Q: What does hybrid DFT (HSE06) give for orthorhombic RbIO$_3$ (Pmn2$_1$, No. 31)?
A: The calculated bandgap energy is 3.8 eV.
When RbIO3 (R3m) is measured, the band gap is 4.0 eV (powder).

Task: estimate the DFT-LDA result for triclinic C$_{20}$H$_{12}$N$_4$NiS$_8$ (P$\bar{1}$, No. 2) (at 4 GPa).
Answer: calculated bandgap energy 0.0 eV

Task: estimate the hybrid DFT (HSE06) result for monoclinic Ca$_6$S$_5$ (C2/m, No. 12).
Answer: calculated bandgap energy 0.9 eV

Task: estimate the hybrid DFT (HSE06) result for trigonal LaY$_2$P$_3$ (P$\bar{3}$m1, No. 164).
Answer: calculated bandgap energy 0.0 eV

Q: What does HISS give for tetragonal Y$_3$Lu$_3$Ru$_4$In$_2$ (I4/mmm, No. 139)?
A: The calculated bandgap energy is 0.0 eV.

Task: estimate the DFT (r2SCAN) result for monoclinic BaGe$_3$Te$_4$ (Pm, No. 6) (+0.75% biaxial strain in the (100) plane).
Answer: calculated bandgap energy 0.7 eV

Task: estimate the hybrid DFT (HSE06) result for orthorhombic Ca$_4$Ni$_5$P$_5$ (Cmcm, No. 63).
Answer: calculated bandgap energy 0.0 eV

Task: estimate the DFT (r2SCAN) result for monoclinic CuInF$_5$ (C2/c, No. 15).
Answer: calculated bandgap energy 1.6 eV

Q: What does r2SCANh give for tetragonal PbTa$_2$O$_6$ (P4/mmm, No. 123)?
A: The calculated bandgap energy is 3.3 eV.

Task: estimate the hybrid DFT (HSE06) result for tetragonal AgBiCr$_4$O$_{14}$ (I4, No. 79).
Answer: calculated bandgap energy 3.2 eV

Q: What does r2SCAN+rVV10 give for tetragonal SrYFe$_2$O$_5$ (P4/mmm, No. 123)?
A: The calculated bandgap energy is 0.0 eV.

Task: estimate the hybrid DFT (HSE06) result for monoclinic Cs$_2$Bi$_2$PaS$_6$ (C2/m, No. 12).
Answer: calculated bandgap energy 2.0 eV

Q: What does DFT (r2SCAN) give for rhombohedral YAu$_4$ZnAl$_2$ (R$\bar{3}$m, No. 166)?
A: The calculated bandgap energy is 0.0 eV.

Task: estimate the evGW0@r2SCAN result for tetragonal K$_5$AgO$_2$Te (P4/mmm, No. 123).
Answer: calculated bandgap energy 3.0 eV

Task: estimate the DFT (r2SCAN) result for orthorhombic Zr$_4$PtC$_2$ (Cmcm, No. 63).
Answer: calculated bandgap energy 0.0 eV

Task: estimate the hybrid DFT (HSE06) result for triclinic C$_9$H$_6$N$_3$O$_7$Tb (P$\bar{1}$, No. 2) (remark: 4f levels left out).
Answer: calculated bandgap energy 3.2 eV

Q: What does MS-B86bl give for tetragonal Pd$_7$In (I4/mmm, No. 139) (-3% uniaxial strain along [001])?
A: The calculated bandgap energy is 0.0 eV.

Task: estimate the SG4 result for tetragonal MgSc$_2$In (P4/mmm, No. 123).
Answer: calculated bandgap energy 0.0 eV

Q: What does DFT (r2SCAN) give for orthorhombic Gd$_2$PuO$_6$ (Immm, No. 71)?
A: The calculated bandgap energy is 0.2 eV.

Task: estimate the hybrid DFT (HSE06) result for a randomly substituted solid solution of CdTe$_{0.9}$S$_{0.1}$ (P6$_3$mc, No. 186).
Answer: calculated bandgap energy 1.6 eV

Task: estimate the r2SCAN+rVV10 result for Cs6CdO4 (P63mc).
Answer: calculated bandgap energy 2.2 eV

Task: estimate the hybrid DFT (HSE06) result for tetragonal Ni$_5$GaBi (P4/mmm, No. 123).
Answer: calculated bandgap energy 0.0 eV

Q: What does hybrid DFT (HSE06) give for Rb2PaI6 (Fm-3m)?
A: The calculated bandgap energy is 3.2 eV.

Q: What does hybrid DFT (HSE06) give for orthorhombic SrCo(AsO$_4$)(OH) (P2$_1$2$_1$2$_1$, No. 19)?
A: The calculated bandgap energy is 4.1 eV.